DFT results

Formula & Symmetry & Functional & Estimated Ce³⁺ 5d→4f emission energy [eV] \\
\hline
Ca2PN3 & #64 & an estimate of Ce³⁺'s light (r²SCAN+U ΔSCF and a learned potential's force constants, scaled to measurement) & 2.08 \\
Sr3Ga3Ge2SbO14 & #150 & an estimate of Ce³⁺'s light (PBEsol ΔSCF and a learned potential's force constants, scaled to measurement) & 2.95 \\
NaYSe2 (sodium yttrium selenide) & #59 & an estimate of Ce³⁺'s light (PBEsol ΔSCF and a learned potential's force constants, scaled to measurement) & 2.43 \\